Br5 Pu2 (space group P2_1/m) / r2SCAN+rVV10 / cell volume per atom: 31.2 Å³/atom
cubic perovskite CaSnO3 / rigid-ion Morse (force field) / cell volume per atom: 12.9 Å³/atom; vs experimental value: volume = 10.97 Å³/atom (diffraction)
Ag2 Cl6 Re1 (space group P-31m) / r²SCAN / cell volume per atom: 23.0 Å³/atom; vs experimental value: Ag2 Cl6 Re1 (R-3): volume = 23.19 Å³/atom (293 K, diffraction)
C1 Cl2 F3 I1 (space group Cmce), ε_[001] = +2.4%, uniaxial / rVV10 / cell volume per atom: 21.0 Å³/atom